Cs2Hg3Se4 [Ibam]; r²SCAN and r²SCAN+rVV10; highest polar longitudinal frequency 245 cm-1
BaCdF4 [Cmcm], on the lattice of BaMgF4; HSE06+BSE; binding energy of the lowest direct exciton 0.835 eV; refractive index at 589 nm with excitons 1.673
La5Pb3Se [P63/mcm], neutral C interstitial, 36-atom cell, from the pure elements; r²SCAN+SOC (remark: doubtful: it includes the strain energy of another functional's geometry); formation energy 1.26 eV
triclinic C13H4BF10NO2S [P-1]; r²SCAN+rVV10; mean Bader charge (F) -0.67 e
tetragonal MnAu3 [I4/mmm]; DFT-HSE06 (remark: doubtful: it includes the strain energy of another functional's geometry); formation energy -0.25 eV per atom
triclinic Cu2ZrGeO6 [P-1]; DFT-r2SCAN; largest atomic moment 0.59 μB; magnetisation 0.00 T
cubic CdLaYAl [F-43m]; DFT-r2SCAN; lowest optical phonon at the zone centre (negative if imaginary) 101.0 cm⁻¹
Fe2CuAl3 [P4/mmm]; DFT (LDA); net magnetic moment 0.00 μB per atom
tetragonal Ti2PdPtZn2In2 [P-4m2]; DFT-r2SCAN; formation energy -0.43 eV per atom
hexagonal CrCoIr6 [P-6m2]; DFT-r2SCAN; resistivity times mean free path along worst axis 8.21 ×10⁻¹⁶ Ω m²; spin polarisation of current -34 %
monoclinic Ca2ThNpN4 [P2/m]; DFT-r2SCAN; mean electron effective mass 0.53 electron masses
monoclinic LiCo(CO3)(PO4) [P2_1]; DFT-HSE06; sizes of the largest moments within atomic spheres (Co) 1.12 μB
monoclinic Ba3Cu4Si4 [C2/m]; DFT-r2SCAN; formation energy -0.27 eV per atom
hexagonal CaRh6SiP3 [P-6m2]; DFT-r2SCAN; shear modulus 70.8 GPa; Young's modulus 191 GPa; Poisson ratio 0.35; density 8.31 g/cm³; hydrostatic bulk modulus 212 GPa; universal anisotropy index 0.72
rhombohedral Zr4Ir3 [R-3m]; DFT-r2SCAN; elastic constant (C11) 244 GPa; elastic constant (C12) 141 GPa; elastic constant (C13) 137 GPa; elastic constant (C33) 223 GPa; elastic constant (C44) 60.2 GPa; elastic constant (C14) 13.5 GPa
I4_1/amd BaCu2O2(100) grown on C2/c tin niobate (100); r²SCAN+rVV10 with HSE06 band edges; valence offset (film less substrate) 0.919 eV; conduction offset (film less substrate) 1.02 eV
trigonal MnFeGe [P-3m1], Ge 3d core level, reference: germanium, in space group 227; DFT-r2SCAN; binding energy from the Fermi level 28.84 eV; binding energy shift -0.52 eV; initial state part of the shift -0.16 eV; screening part of the shift -0.37 eV
B2 PdCu [Pm-3m], Cu and Pd on each other's sites, charge: 0; DFT-r2SCAN; energy to exchange two nearby atoms 0.55 eV
monoclinic KNa4SbO5 [C2/m]; DFT-r2SCAN; volume 14.9 Å³ per atom
ferroelectric lithium tantalate, scandium on the tantalum site, 1/14 substitution; PBEsol+SOC; net spin moment of the cell 1.998 μB; largest spin moment on one atom 0.431 μB; largest orbital moment on one atom, in size 0.003 μB
orthorhombic BaScTe3 [Pnma]; r²SCAN+rVV10; states at the Fermi level 0.46 per eV per atom
chalcopyrite CuInS2 [I-42d]; r²SCAN+D3; volume 20.9 Å³ per atom [experiment: volume 21.04 Å³/atom (diffraction)]
CaAs2O6 [P-31m], neutral Ca vacancy, Ca-rich; DFT-r2SCAN; unrelaxed formation energy 13.11 eV; change of net moment 2 μB
tetragonal CuCd2BS4(102) surface [I-4]; DFT-r2SCAN; surface energy 0.41 J/m²
K2Sn2Si2O7 [P-3m1]; r²SCAN shifted to the HSE06 gap; refractive index at long wavelengths 1.89; electronic permittivity 3.56; refractive index at 589 nm 1.96; birefringence at long wavelengths 0.146; birefringence at 589 nm 0.202; Abbe number 15
Zr5Fe2Pd [I4/mcm]; DFT-r2SCAN; mean Bader charge (Zr) 1.08 e; mean Bader charge (Fe) -1.72 e; mean Bader charge (Pd) -1.93 e
ilmenite-type nickel(II) titanate, lanthanum on the titanium site, 1/8 substitution; WC (remark: not the ground state; doubtful: it includes the strain energy of another functional's geometry); substitution energy 1.86 eV
monoclinic Cs2YGaBr6 [P2_1/c]; DFT-HSE06; calculated band gap 3.97 eV
Fm-3m calcium fluoride (111) grown on Cmcm silver copper sulfide (001); r²SCAN+rVV10; work of separation 0.518 J/m²; shortest distance across 2.15 Å; interface dipole -1.01 eV
MoNi in contact with alumina; r²SCAN with HSE06 band edges (remark: a learned potential made the glass; doubtful); hole barrier 4.02 eV
trigonal TlTmSnBr6 [P312]; r²SCAN+rVV10; electron density of states mass 2.2 m_e; effective density of conduction states at 300 K 8.3e+19 per cm³; distance to the next conduction band 0.10 eV; hole mass 2.7 m_e; hole density of states mass 2.6 m_e; effective density of valence states at 300 K 1e+20 per cm³
Ga4TiO8 [C2/m], interstitial H; DFT-HSE06 (remark: further charges may be stable); transition level above valence band (+1/0) 3.63 eV; transition level below conduction band (+1/0) 0.63 eV